We ran TM on LaInS2 [R-3m] (at 0.5 GPa) and found that its volume is 27.9 Å³/atom.

When rhombohedral Ba4BrHN2 [No. 166] (+1.5% biaxial strain in the (0001) plane) is calculated with r2SCAN, the volume is 27.2 Å³/atom.

When Al2W3N6 [P6322] is calculated with r2SCAN, the volume is 9.7 Å³/atom.

We ran PET-OMat-S (machine-learned potential) on monoclinic InKS [No. 11] (+1% biaxial strain in the (001) plane) and found that its volume is 32.8 Å³/atom.

When hexagonal SZr [No. 194] is calculated with r2SCAN, the volume is 17.7 Å³/atom. In the lab, SZr (P4/nmm) shows a volume of 19.88 Å³/atom (diffraction).

When rhombohedral HfLu3N4 [No. 166] is calculated with r2SCAN, the volume is 12.7 Å³/atom.

When orthorhombic LaNbSe5V2 [No. 63] is calculated with r2SCAN+rVV10, the volume is 21.9 Å³/atom.

When orthorhombic O5PaV [No. 28] is calculated with r2SCAN+U, the volume is 13.5 Å³/atom.

When Zn4Sn3SiP8 [C2] (+1.2% biaxial strain in the (001) plane) is calculated with PBEsol, the volume is 21.7 Å³/atom.

We ran r2SCAN on hexagonal Mo2N4NbTi [No. 187] and found that its volume is 10.1 Å³/atom.

When Sc6Mn3AlGa2C3 [C2/m] (-1.6% uniaxial strain along [100]) is calculated with PBEsol, the volume is 14.7 Å³/atom.

When Cs3K3GeI8 [R-3m] is calculated with r2SCAN+rVV10, the volume is 50.3 Å³/atom.

We ran BLYP on EuPd2Si2 [I4/mmm] and found that its volume is 19.1 Å³/atom.

We ran r2SCAN on tetragonal FePdRh6 [No. 123] and found that its volume is 13.8 Å³/atom.

When tetragonal Au3SiSr [No. 129] is calculated with r2SCAN, the volume is 21.4 Å³/atom.

When monoclinic P2S8Te [No. 12] is calculated with r2SCAN+D3(BJ), the volume is 26.2 Å³/atom.

We ran r2SCAN+rVV10 on monoclinic S4UZr [No. 12] and found that its volume is 25.2 Å³/atom.

When rhombohedral Br6InRb2Sc [No. 148] is calculated with optPBE-vdW, the volume is 37.1 Å³/atom.

We ran HSE06 on gamma-O2Te and found that its volume is 16.5 Å³/atom. Measurements on it find a volume of 15.23 Å³/atom (diffraction).

When BaLaON [Pca21] is calculated with r2SCAN, the volume is 23.4 Å³/atom.

We ran r2SCAN on Na5Sb [Pmmn] and found that its volume is 32.6 Å³/atom.

When monoclinic S2SiSnTe2 [No. 4] is calculated with BEEF-vdW, the volume is 36.1 Å³/atom.

When triclinic Cd15Hg8S8Se16Tc [No. 1] is calculated with r2SCAN+rVV10, the volume is 27.4 Å³/atom.

When monoclinic Al2Sc3Zn4 [No. 12] is calculated with PBEsol, the volume is 17.2 Å³/atom.

We ran r2SCAN on monoclinic Au3Mg9Y [No. 12] and found that its volume is 20.6 Å³/atom.

When monoclinic Ag2F2SeSr2Te [No. 8] is calculated with PBEsol, the volume is 20.6 Å³/atom.

When TaWAs2 [P-6m2] is calculated with r2SCAN+rVV10, the volume is 16.6 Å³/atom.

We ran PET-MAD-S 1.6 (machine-learned potential) on CuAu-ordered AlGaN2 (at 10 GPa) and found that its volume is 10.4 Å³/atom.

We ran r2SCAN on orthorhombic BaPd [No. 62] and found that its volume is 30.6 Å³/atom.

We ran HSE06 on rhombohedral CrLiTe2 [No. 166] and found that its volume is 29.1 Å³/atom.

We ran r2SCAN+rVV10 on triclinic NbP2Se6 [No. 1] and found that its volume is 25.7 Å³/atom.

When monoclinic Ag16Cd7MgSe24Si8Te8 [No. 8] (no spin) is calculated with r2SCAN+rVV10, the volume is 26.5 Å³/atom.